Crystal & Space group & Case & experiment & Method & Result \\
\hline
C54 TiSi2 & Fddd & -2% biaxial strain in the (001) plane & unstrained TiSi2 (Fddd): band gap 0 eV (a metal, no gap) & BLYP & calculated band gap 0.00 eV \\
Cs$_2$Na$_2$H$_3$F & No. 129 & - & - & r2SCAN+rVV10 & energy of formation -0.95 eV/atom \\
LiB3 & I-4m2 & - & - & r2SCAN meta-GGA & net moment 0.00 μB/atom \\
Pb$_2$HgO$_2$I$_2$ & No. 12 & - & - & r2SCAN meta-GGA & share of O p in the valence edge 16 % \\
B2 ruthenium aluminide & No. 221 & - & - & r2SCAN meta-GGA & density of states within about 0.2 eV of the Fermi level 0.748 states/eV per atom; Drude plasma energy (mean over directions) 8.016 eV; Drude plasma energy (in the basal plane) 8.020 eV; Drude plasma energy (along c) 8.008 eV; resistivity times mean free path, ρλ (mean over directions) 5.576 10⁻¹⁶ Ω m²; resistivity times mean free path, ρλ (in the basal plane) 5.552 10⁻¹⁶ Ω m² \\
InScN2 & P3m1 & on the lattice of InAlN2 & - & HSE06 hybrid DFT & calculated smallest direct gap 3.033 eV \\
Li$_2$SrCaN$_2$ & No. 11 & element: Li, temperature: 600, vacancies: 2 & - & PET-MAD corrected by r2SCAN, by classical dynamics & log ionic conductivity of Li (or its upper limit) at 600 K with 2% of its sites empty 0.26 log₁₀ of S/cm; activation energy of Li's diffusion with 2% of its sites empty, in dynamics under a potential corrected by DFT 0.00 eV \\
LiMn$_2$F$_6$ & No. 7 & - & - & PBE+U & calculated band gap 0.73 eV \\